First-principles data

Formula & Symmetry & Case & Method & Remark & Result & lab value \\
\hline
In5P3As2 & R3m & - & PBEsol & without LO-TO splitting & highest-frequency Γ mode without LO–TO splitting 321 1/cm & - \\
Ag3Ca4Li & Pmm2 & - & r²SCAN & - & luminous transmittance of a 10 nm thick film 53 %; spectral extent of optical hyperbolicity 0.00 eV; mean interband ε″ (800–2500 nm) 31 & - \\
Sn2NiTi6 & P-62m & - & r²SCAN & - & heat of formation -0.3 eV per atom & - \\
ZrPdAuTl & F-43m & - & OFR2 & - & heat of formation -0.4 eV per atom & - \\
Co3NbTi4 & Pmmm & - & r²SCAN & - & interband part of Im ε(ω) at a photon energy of 3 eV 23; interband part of Im ε(ω) at a photon energy of 5 eV 9.4 & - \\
bcc niobium metal (2 1 1) & - & - & r²SCAN & - & E_vac − EF 3.8 eV & work function = 4.45 eV ((211) face) \\
InAu2Fe & Pmmm & +3% uniaxial deformation along [100], cell otherwise fixed & r²SCAN & - & net magnetization 0.0 μB/atom & - \\
Hg2GeTe4 & I-4 & - & MACE-MPA-0+D3(BJ) (machine-learned potential) & - & wavenumber of the lowest-lying optical phonon at the Brillouin zone centre (negative if imaginary) 31.64 1/cm & - \\
VPdAu & C2 & - & r²SCAN & - & heat of formation -0.2 eV per atom & - \\
SnMnBr6 & R-3 & - & HSE06 & - & calculated bandgap 2.3 eV & - \\
ZnPtPd14 & P4/mmm & - & r²SCAN & - & shortest Pd–Pd distance 2.74 Å; minimum Pd–Zn interatomic distance 2.74 Å; minimum Pd–Pt interatomic distance 2.75 Å & - \\
α-Ga5Fe6 & - & - & r²SCAN & - & heat of formation -0.1 eV per atom & - \\
Cu2P7 & C2/m & As on P's site, site 8j at 0.12 0.34 0.17, in the growth that favours it most & r2SCAN with HSE06 band edges & - & E_form at the VBM (q = 0) -0.02 eV & - \\
V5MnRu4 & P4/mmm & - & r²SCAN & - & Fermi-level DOS projected onto V 3d orbitals (per eV per V atom) 1.15; Fermi-level DOS projected onto Mn 3d orbitals (per eV per Mn atom) 0.43; Fermi-level DOS projected onto Ru 4d orbitals (per eV per Ru atom) 0.58 & - \\
HoTe(100) (Fm-3m)/As2Te3(001) (C2/m) & - & - & r2SCAN+rVV10 & this method failed a lab check: work of separation & work of separation 1.33 J/m2 & - \\
plutonium hexaboride (1 0 0) & Pm-3m & Pu-terminated, with B beneath & r²SCAN & - & E_vac − EF 2.6 eV & - \\
orthorhombic iodine & - & - & HSE06 & - & calculated Eg^dir 1.97 eV & band gap = 1.3 eV \\
Zn3RhBa2 & Fmmm & - & r²SCAN & metallic, and in good metals electrons carry most of the heat & bulk/shear modulus ratio 3.23; longitudinal sound velocity vL 2.97 km s⁻¹; transverse acoustic velocity 1.39 km s⁻¹; Debye-averaged speed of sound 1.57 km s⁻¹; TD 156 K; minimum lattice contribution to the thermal conductivity 0.36 W/(m K) & - \\
inverse Heusler RuFe2Ge & - & - & r²SCAN & - & plasma frequency ωp 4.94 eV; rms Fermi velocity ⟨v_F²⟩^(1/2) 4.53 ×10⁵ m/s; product of resistivity and mean free path 10.5 ×10⁻¹⁶ Ω m²; charge-current spin polarization Pj 37 % & - \\
Ti4ZnN2 & R-3m & partner: Cu(111) & r2SCAN+rVV10 & - & DFT (r2SCAN+rVV10) work of adhesion to the copper (111) surface 4.17 J/m2 & - \\
PtFeZr2Sb2 & I-42d & neutral iron-on-platinum antisite defect, 24-atom cell, chemical potentials of the pure elements & SCAN & doubtful: it includes the strain energy of another functional's geometry & ΔEf 2.7 eV & - \\
CuMnZr2 (1 1 0) & P4/mmm & 9.0 Å thick film & r²SCAN & - & mean distance to the closest neighbouring atom 2.636 Å; film thickness measured between the outermost atomic centers 6.911 Å; shortest interatomic distance 2.530 Å & - \\
YB3C3 & Pmma & - & r²SCAN & - & heat of formation -0.3 eV per atom & - \\
yttrium(III) sulfide & R-3 & - & MACE-MPA-0 (machine-learned potential) & - & volume 27 Å³ per atom & Y2S3 (P21/m): volume = 23.57 Å³/atom (293 K, diffraction) \\
Sn2Au & Pnnm & - & r²SCAN & - & bulk elastic modulus 70 GPa & - \\
α-magnesium antimonide & - & lithium in an interstitial position, at the allowed chemical potentials that minimize its formation energy & r2SCAN+rVV10 with HSE06 band edges & - & formation energy with the Fermi level at midgap 0.52 eV & - \\
ZrTaAlC & P-6m2 & - & PET-MAD-S 1.6 (machine-learned potential) & - & wavenumber of the lowest-lying optical phonon at the Brillouin zone centre (negative if imaginary) 65.31 1/cm & - \\
scheelite-type thorium germanate & - & calculated at 300 K & r²SCAN & - & median mean free path of heat carriers 64 nm; median group velocity of heat-carrying phonons 2.8 km s⁻¹; thermal-conductivity-weighted median phonon lifetime 22 ps & - \\
V3TiC2P2 & P3m1 & neutral vanadium-site vacancy (site 2 of 3), supercell size: 32 atoms & PBEsol+DMFT & - & largest paramagnetic-state d-shell local moment at long times 0.186 Bohr magnetons; max. instantaneous d moment 1.771 Bohr magnetons & - \\
NbS2BrCl & P-1 & - & r2SCAN+rVV10 & - & electron effective mass m* 1.60 m0 & - \\
Ir4ZrCa2Ge3 & P-4m2 & - & r²SCAN & - & interband part of Im ε(ω) at a photon energy of 3 eV 15; interband part of Im ε(ω) at a photon energy of 5 eV 8.2 & - \\
CaLa2ZrSe6 & P-31m & - & r²SCAN & - & calculated bandgap 1.8 eV & - \\